## Ni2ZnIn (#225)
DFT-r2SCAN results
volume: 13.4 Å³/atom

## BaNi3Cu2 (#191)
DFT-r2SCAN results
width of hyperbolic range: 0.00 eV
mean interband ε2 from 800 to 2500 nm: 35

## CaP (#189)
DFT-r2SCAN results
energy above hull: 0.0 meV/atom
cohesive energy: 4.02 eV/atom
density: 2.45 g/cm³

## Ta2Al3Co3 (C222)
DFT-r2SCAN results
remark: doubtful
magnetic moment: 0.40 μB/atom

## Cs2PdSb2 (#63)
r2SCAN+rVV10 results
bulk over shear modulus: 2.17
longitudinal sound speed: 2.39 km/s
transverse sound speed: 1.28 km/s
mean sound speed: 1.43 km/s
Debye temperature: 126 K
minimum lattice thermal conductivity: 0.24 W/(m K)

## CaLa3Al8 (R3m)
DFT-r2SCAN results
mean Bader charge (Ca): 1.26 e
mean Bader charge (La): 1.08 e
mean Bader charge (Al): -0.56 e

## SrAs (#61)
r2SCAN+rVV10 results
calculated least direct gap: 0.97 eV

## wurtzite GaN (P63mc)
B3LYP results
calculated smallest direct gap: 3.564 eV
observed: band gap 3.39 eV (2H, 300 K)

## BaGa2Ge2 (#63)
DFT-r2SCAN results
reflectance (450 nm): 58 %
reflectance (550 nm): 54 %
reflectance (633 nm): 56 %
reflectance (650 nm): 56 %

## Rh2MnIn (P4/mmm)
DFT-r2SCAN results
width of hyperbolic range: 0.00 eV
mean interband ε2 from 800 to 2500 nm: 25

## Fm-3m CdF2(110) on I-42d CuInS2(110)
r2SCAN+rVV10 with HSE06 band edges results
valence offset (film less substrate): -4.04 eV
conduction offset (film less substrate): -0.00444 eV

## LiInBr2 (Pnma)
r2SCAN+rVV10 results
energy above hull: 55 meV/atom
cohesive energy: 2.99 eV/atom
density: 4.30 g/cm³

## Ca2P2Se6 (#148)
r2SCAN+rVV10 results
formation energy: -1.02 eV/atom

## BaSiH6 (#225)
DFT-HSE06 results
calculated band gap: 3.18 eV

## Ag2HfTeO6 (#146)
DFT-r2SCAN results
calculated band gap: 1.18 eV

## Yb3Rh3Ga8 (#71)
DFT-r2SCAN results
resistivity times mean free path along worst axis: 28.3 ×10⁻¹⁶ Ω m²

## Pd5Cu2Au4 (#12)
DFT-r2SCAN results
resistivity times mean free path along worst axis: 19.0 ×10⁻¹⁶ Ω m²

## Mn2Fe3Co2 (#8), shear strain of +1.8% between the [010] and [001] directions
HSE12 results
calculated band gap: 0.00 eV

## InHCl (#139), pressurized to 4 GPa
DFT (LDA) results
lowest optical phonon at the zone centre (negative if imaginary): 40.31 cm⁻¹

## InAs(110) [F-43m] grown on Cu2O(110) [Pn-3m]
r2SCAN+rVV10 results
shortest distance across: 2.28 Å

## Ca7Cu17O24 (#6)
DFT-r2SCAN results
energy above hull: 48 meV/atom
cohesive energy: 4.56 eV/atom
density: 5.07 g/cm³

## Y6WO12 (R-3), (0001) surface, ending in 3 O over 3 O and 3 Y, from the bulk band edges
DFT-HSE06 results
surface electron affinity: 2.52 eV

## amorphous B21Ge15.8O63.2
r2SCAN+rVV10 results
remark: a learned potential made the glass
density: 2.858 g/cm³
Young's modulus: 34.340 GPa
mean coordination of the cations: 3.455
mean bond length: 1.560 Å
formation energy: -2.122 eV/atom

## 1T-CoSe2
r2SCAN+rVV10 results
volume: 17.7 Å³/atom
observed: CoSe2 (Pa-3): volume 16.76 Å³/atom (diffraction)